Ba₂CuF₆ in Cmce, #64 by r2SCAN => rate of change of the band gap with pressure -73.7 meV/GPa, computed band gap volume deformation potential 4.46 eV, computed volume deformation potential of the minimum direct band gap 4.43 eV, relative change in magnetic moment per unit volumetric strain, (dM/M)/(dV/V) 0.09, incompressibility K 60.5 GPa
CePaC₂ in R3̄m, #166, (101̄4) face by r2SCAN (remark: on (10−14), next to Ce and Pa, at a higher saddle than the lowest, with the bond at 1.18 Å) => r2SCAN saddle-point energy for N₂ dissociation -0.06 eV
Ti₂NbMo in Cmcm, #63 by r2SCAN => G 33.6 GPa, Young modulus 94.0 GPa, Poisson ratio (ν) 0.40, D_calc 7.06 g/cm3, incompressibility K 154 GPa, A_U 5.0
In₄Sb₃Se in I4̄2m, #121, (102) face by RPBE (remark: on (102), next to In and Sb) => RPBE energy barrier for dissociative chemisorption of H₂(g) 1.226 eV, RPBE transition-state energy for H₂ dissociation 1.23 eV, RPBE energy of H₂ fragments coadsorbed on neighboring sites 0.55 eV
Cs2CuCl5 in I4mm by r²SCAN+rVV10 shifted to the HSE06 gap => computed offset of the absorption onset above the band gap 0.27 eV, optical absorption edge at 10 μm⁻¹ (direct transitions only) 1.37 eV, direct optical absorption coefficient α at λ = 589 nm 38 per μm, maximum theoretical PV efficiency for a 0.5-micrometer-thick absorber (direct absorption only) 22.7 %
Ba₃MnTi₂O₉ in P3̄m1, #164 by HSE06 => computed E_gap 2.90 eV
Rh₂CrGe in I4/mmm, #139 by r2SCAN => interband contribution to ε_2 at 3 eV 21, interband contribution to ε_2 at 5 eV 9.7
V/InAs(110) by r²SCAN with HSE06 band edges (remark: this method failed a lab check: a barrier's change between two contacts on one III–V crystal; this method failed a lab check: a barrier's change between two nitrides or other such compounds on Si or Ge) => n-type Schottky barrier -0.37 eV, p-type Schottky barrier 0.62 eV
Ca₂Ir₃In₅ in Cmc2₁, #36 by r2SCAN => ρλ along the worst axis 61.3 ×10⁻¹⁶ Ω m²
hedenbergite (CaFeSi₂O₆) by RPBE => lattice constant a 10.128 Å, cell length b 9.199 Å, c 5.353 Å, ∠(a, c) 105.32 ° [measured: a = 9.845, b = 9.029, c = 5.245 Å (single crystal, 298 K, single-crystal X-ray diffraction, on the paper's own axes)]
a-ZnO-MgO-WO₃-Ga₂O₃ (29 mol% MgO, 8.3 mol% WO₃ and 3.6 mol% Ga₂O₃, balance ZnO) by r²SCAN with HSE06's shift (remark: a learned potential made the glass) => index of refraction at 633 nm 1.959
YₓIn₁₋ₓTaO₄ (x = 0.25) in P2/c, #13, random substitutional alloy by HSE06 => computed band gap with SOC 5.34 eV, computed smallest direct band-gap energy E_g,dir 5.62 eV
V2CrNi9 in P4/mmm by r2SCAN (remark: metallic, and in good metals electrons carry most of the heat) => ratio of bulk to shear moduli (K/G) 2.06, speed of longitudinal sound waves 6.48 km/s, transverse sound velocity 3.52 km/s, average sound velocity 3.92 km/s, Debye temperature T_D 525 K, minimum lattice thermal conductivity κ_min 1.5 W/m·K
Sr₄N₂FI in R3̄m, #166 by r2SCAN (remark: doubtful) => hole conductivity effective mass (directional harmonic mean) 3.085 m_e
Y₄Cu₃Au in Pmm2, #25 by r2SCAN => smallest copper–copper separation d_min 2.69 Å, Cu–Au nearest-neighbor distance 2.79 Å, Y–Cu nearest-neighbor distance 2.83 Å
Cs₃KAg₂F₉ in P3̄m1, #164 by HSE06 => largest magnitude of the magnetisation integrated over one Ag-centred atomic sphere 0.76 μ_B, largest magnitude of the magnetisation integrated over one F-centred atomic sphere 0.20 μ_B
Ta₃Co₃GaSiAs in C222₁, #20 by DD-r²SCANH with spin-orbit coupling => DD-r²SCANH direct–fundamental gap difference E_g,dir − E_g 0.00 eV
Nb₂Ru₅SnB₂ in P4/mbm, #127 by r2SCAN => L* 79, CIELAB a* (+ red, − green) -1, b* 2, C* 2
Sr₂Au₃In₅ in Cmc2₁, #36 by r2SCAN => average Bader charge of Sr 1.37 e, average Bader charge of Au -1.23 e, average Bader charge of In 0.19 e
Gd₆WO₁₂ in R3̄, #148 by r2SCAN => largest local spin moment inside an integration sphere 6.83 μ_B
sulvanite-type copper niobium selenide by B3LYP => computed E_gap 2.66 eV [measured: optical gap = 2.17 eV (from a Tauc plot for direct transitions, at an unstated temperature, by diffuse reflectance, on a powder)]
MgZrNb₂O₈ in P2, #3, v_Nb (q = 0) (site 2 of 2), 48-atom cell by r2SCAN => net spin magnetisation per cell 5 μ_B, largest on-site spin moment 1.236 μ_B
WTaCo₈Al₂ in P3m1, #156 by EAM (force field) => elastic tensor component C44 41.53 GPa, VRH Poisson's ratio 0.343, longitudinal wave velocity of the polycrystalline aggregate 4.967 km/s, polycrystalline shear wave velocity 2.429 km/s, Debye temperature derived from elastic moduli 344.0 K
BaPdSi in P2₁3, #198, (111) face, outermost layer Pd, subsurface 3 Si by r2SCAN => work function 3.67 eV